Simulation summary

With r²SCAN, we obtain for BaMnTeO6 [P-31c] a cell volume per atom of 14.6 Å^3/atom. With rMS-RPBEl, we obtain for CaPbTe2 [No. 166] a cell volume per atom of 34.7 Å^3/atom. Measurements on Al (Fm-3m) find a volume of 16.60 Å³/atom (diffraction). With PBEsol, we obtain for hexagonal close-packed aluminium a cell volume per atom of 16.3 Å^3/atom. Calculations on Ni3PdTe8 [No. 12] with r²SCAN+rVV10 yield a cell volume per atom of 24.4 Å^3/atom. With r²SCAN, we obtain for LiNbO3-type ZnSnO3 [R3c] (+0.75% uniaxial strain along [0001]) a cell volume per atom of 11.3 Å^3/atom. Calculations on VMoPd [P4/nmm] with r²SCAN yield a cell volume per atom of 14.6 Å^3/atom. With LDA, we obtain for CsNa2P [No. 160] a cell volume per atom of 32.0 Å^3/atom. Calculations on Sc3Fe2Si4 [No. 12] with r²SCAN yield a cell volume per atom of 15.7 Å^3/atom.